## δ′-Ti2N in I41/amd
PBEsol+DMFT results
largest lasting moment of a d shell in the paramagnet: 0.080 μB
largest instantaneous moment of a d shell: 1.557 μB
mass enhancement of the quasiparticles: 1.201

## Sc₅MgAl₆ in Immm, #71
r2SCAN results
plasma frequency: 2.83 eV
rms Fermi velocity: 3.72 ×10⁵ m/s
resistivity times mean free path: 26.3 ×10⁻¹⁶ Ω m²
lowest plasma frequency: 2.43 eV
highest plasma frequency: 3.18 eV
resistivity times mean free path along best axis: 20.7 ×10⁻¹⁶ Ω m²

## InCrS₃ in Cmc2₁, #36
r2SCAN+rVV10 results
hole mass (along b): 0.40 m_e
hole mass (along c): 1.5 m_e
hole mass (along a): 1.8 m_e

## Mg₄NiGa in I422, #97
PBEsol results
lowest optical phonon at the zone centre (negative if imaginary): 120.2 cm⁻¹

## Mg₂SnZn₂Te₅ in I4̄m2, #119
PBEsol results
mean electron effective mass: 0.33 m_e

## HfGeO4 in P21/c
r2SCAN results
remark: doubtful
formation energy: -2.81 eV/atom

## chalcopyrite ZnSiP₂, -3% uniaxial strain along [110]
AM05 results
energy relative to the unstrained cell: 7.993 meV/atom
uniaxial stress, positive in tension: -4.522 GPa

## Sc₃GaTe₆ in Cmc2₁, #36, silicon substituting for gallium, in the growth that favours it most
r2SCAN+rVV10 with HSE06 band edges results
formation energy with Fermi level in mid gap: 0.61 eV

## IrSn₃S in C2/c, #15
r2SCAN+SOC results
valence spin splitting: 0.00 meV
valence spin splitting coefficient α: 0.00 eV Å
conduction spin splitting: 0.00 meV
conduction spin splitting coefficient α: 0.00 eV Å

## SiC, Ag migration by the interstitial mechanism, 3C, charge +1
RPA+ on HSE06's orbitals results
remark: this method missed its lab check
migration barrier (in all three dimensions): 1.17 eV

## Sc4MgPdAl2 in R-3m
r2SCAN results
mean Bader charge (Sc): 1.37 e
mean Bader charge (Mg): 1.26 e
mean Bader charge (Pd): -2.00 e
mean Bader charge (Al): -2.37 e

## TiOCl in Pmmn
revPBE results
remark: it relaxed far from the starting structure
formation energy: -2.21 eV/atom
experiment: formation enthalpy = -180 kcal/mol (298 K)

## NaGaSe₂ in I4/mcm, #140
HSE06 with spin-orbit coupling results
excess of the least direct gap over the band gap by HSE06 with spin-orbit coupling: 0.19 eV
narrowing of HSE06's band gap by spin-orbit coupling: 0.03 eV

## natrotantite (Na₂Ta₄O₁₁), on the r2SCAN structure
DD-r2SCANH with spin-orbit coupling results
calculated band gap: 5.63 eV
experiment: band gap = 4.1 eV (powder, UV-vis diffuse reflectance)

## NaMgAs (001) (P4/nmm)/ScPdSb (110) (F4̄3m) heterojunction
r2SCAN+rVV10 with HSE06 band edges results
valence offset (film less substrate): -1.14 eV
conduction offset (film less substrate): 0.21 eV

## SrBiSbO6 in P-31c
r2SCAN shifted to the HSE06 gap results
onset of direct absorption at 1 per μm: 3.66 eV
calculated onset above band gap: 0.34 eV
onset of direct absorption at 10 per μm: 4.18 eV
direct absorption at 589 nm: 0.00 per μm
efficiency of an ideal solar cell 0.5 μm thick by direct absorption: 0.7 %

## CaGeSeO₆ in P312, #149
HSE06 results
calculated band gap: 4.87 eV

## Ti₇As₂S₂ in Imm2, #44
r2SCAN results
resistivity times mean free path along worst axis: 43.3 ×10⁻¹⁶ Ω m²

## CdAl3(BO3)4 in R32
r2SCAN results
volume: 9.0 Å³/atom

## TaW₂Mo in Imm2, #44
r2SCAN results
plasma frequency: 6.51 eV
rms Fermi velocity: 8.52 ×10⁵ m/s
resistivity times mean free path: 10.8 ×10⁻¹⁶ Ω m²
lowest plasma frequency: 6.21 eV
highest plasma frequency: 6.73 eV
resistivity times mean free path along best axis: 10.3 ×10⁻¹⁶ Ω m²

## Nb₂MoO₈ in P1, #1
r2SCAN results
remark: signs depend on the cell's orientation
piezoelectric stress coefficient (e11): 1.10 C/m²
piezoelectric stress coefficient (e12): -0.31 C/m²
piezoelectric stress coefficient (e13): -0.10 C/m²
piezoelectric stress coefficient (e14): 0.00 C/m²
piezoelectric stress coefficient (e15): 0.01 C/m²
piezoelectric stress coefficient (e16): 0.05 C/m²

## Tm(OH)₂Cl in P2₁/m, #11, (001)-oriented surface, top layer Cl, then H
r2SCAN+rVV10 results
remark: 4f levels left out
calculated gap at face: 5.27 eV

## Mn₅PtCo₆ in Cmmm, #65
r2SCAN results
volume: 12.2 Å³/atom

## C₂₂H₂₃ClN₂O₃ in P1, #1
r2SCAN+rVV10 results
electron mass (along a): 3.1 m_e

## CaNiF₆ in R3̄, #148, electrons in the conduction band
r2SCAN+U+SOC results
remark: The electrons are so heavy that they may hop rather than move in bands, which the calculation assumes
Seebeck coefficient at 600 K (doping 1e+18 per cm³): -876 μV/K
Seebeck coefficient at 600 K (doping 1e+19 per cm³): -677 μV/K
Seebeck coefficient at 600 K (doping 1e+20 per cm³): -479 μV/K
Seebeck coefficient at 600 K (doping 1e+21 per cm³): -280 μV/K

## P21/c Ag2SiS3(001) on P4/nmm BaHBr(001)
r2SCAN+rVV10 with HSE06 band edges results
valence offset (film less substrate): 0.537 eV
conduction offset (film less substrate): -1.04 eV

## FrCdI₂Cl in P4/mmm, #123
PBEsol results
elastic Debye temperature: 148.4 K

## TiInSeS in R3m, #160
r2SCAN-L results
density of states within about 0.2 eV of the Fermi level: 0.596 states/eV per atom
mean Fermi velocity: 3.772 10⁵ m/s

## rhodium (001) in contact with magnesium tungstate (010)
r2SCAN+rVV10 results
spacing: 2.09 Å

## Bi₃ScS₆ in R3̄, #148, calcium substituting for bismuth
r2SCAN, against HSE06's band edges results
defect's donor level, below the conduction-band bottom: 1.78 eV
defect's acceptor level, above the valence-band top: 0.66 eV
defect's deepest level, from the nearer band edge: 0.66 eV

## Pd₅SiSb in P4/mmm, #123
r2SCAN results
bulk modulus: 168 GPa

## HoCo₅P₃ in Pnma, #62
r2SCAN results
states at the Fermi level: 0.22 per eV per atom